Task: estimate the SG4 result for Al5Ni2Ti [I4/mmm, #139].
Answer: V/N 13.6 Å³ per atom

Q: What does r²SCAN+rVV10 give for MgS4Sb2 [Pnma, #62]?
A: The V/N is 22.7 Å³ per atom.

Q: What does DFT (r2SCAN) give for Cu4MgTh [F-43m, #216]?
A: The V/N is 16.1 Å³ per atom.

Task: estimate the DFT (r2SCAN) result for Al12La2Pt7 [P-6, #174].
Answer: V/N 17.2 Å³ per atom

Q: What does r²SCAN+D3(BJ) give for Al4N3P [Cm, #8]?
A: The V/N is 12.5 Å³ per atom.

Task: estimate the DFT (r2SCAN) result for MnN2Ti [Pnma, #62].
Answer: V/N 11.1 Å³ per atom

Task: estimate the DFT-PBEsol result for TiV7 [R-3m].
Answer: V/N 13.3 Å³ per atom

Task: estimate the OFR2 result for AlBSe4Zn [I-4, #82].
Answer: V/N 21.6 Å³ per atom

Q: What does r²SCAN+rVV10 give for F6Hg3O2Zr [P-3m1, #164]?
A: The V/N is 17.8 Å³ per atom.

Q: What does DFT (r2SCAN) give for Ni2Pt [Pnma]?
A: The V/N is 12.5 Å³ per atom.

Task: estimate the r²SCAN+rVV10 result for AgBr8Cd2Cs3 [P-3m1, #164].
Answer: V/N 37.1 Å³ per atom

Task: estimate the DFT (r2SCAN) result for HfN4NbZr2 [P2/m, #10].
Answer: V/N 11.6 Å³ per atom

Q: What does hybrid DFT (HSE06) give for Ca3WO6 (tricalcium tungstate) [C2/m, #12]?
A: The V/N is 13.1 Å³ per atom.
Experimentally, Ca3WO6 (P21/c) has a volume of 12.91 Å³/atom (diffraction).

Task: estimate the DFT (r2SCAN) result for GeK2O6Po [R3, #146].
Answer: V/N 15.1 Å³ per atom

Task: estimate the hybrid DFT (HSE06) result for chalcopyrite copper indium sulfide [I-42d, #122].
Answer: V/N 21.5 Å³ per atom
In the lab, it shows a volume of 21.22 Å³/atom (diffraction).

Task: estimate the DFT (r2SCAN) result for delafossite silver indium oxide [R-3m, #166] (biaxial ε_∥ = -3%, (11-20) plane).
Answer: V/N 14.4 Å³ per atom
As measured, unstrained AgInO2 (R-3m) has a volume of 14.63 Å³/atom (diffraction).

Task: estimate the DFT (r2SCAN) result for BaCuN [C2/c].
Answer: V/N 20.6 Å³ per atom
Experimentally, it has a volume of 20.67 Å³/atom (diffraction).

Task: estimate the r²SCAN+U+rVV10 result for Ca7MnTaW7O32 [P1].
Answer: V/N 12.5 Å³ per atom

Task: estimate the hybrid DFT (HSE06) result for Sc6O3N2 [C2/m].
Answer: V/N 12.2 Å³ per atom

Q: What does r²SCAN+SOC give for Ba6NaCd2In3 [Immm] (+2% biaxial strain in the (010) plane)?
A: The V/N is 40.1 Å³ per atom.

Task: estimate the DFT (r2SCAN) result for CrPtRuV [Pmmm, #47].
Answer: V/N 13.3 Å³ per atom

Task: estimate the DFT-PBEsol result for Br2Cl4Cs2Hf [C2/m, #12] (biaxial ε_∥ = +3%, (100) plane).
Answer: V/N 33.2 Å³ per atom

Task: estimate the r²SCAN+SOC result for Mo4Si2CN [P-3m1].
Answer: V/N 12.6 Å³ per atom

Task: estimate the DFT (r2SCAN) result for Cu3PSe4 (copper selenophosphate) [I-42m, #121].
Answer: V/N 20.4 Å³ per atom
Measurements on Cu3PSe4 (Pmn21) find a volume of 20.45 Å³/atom (diffraction).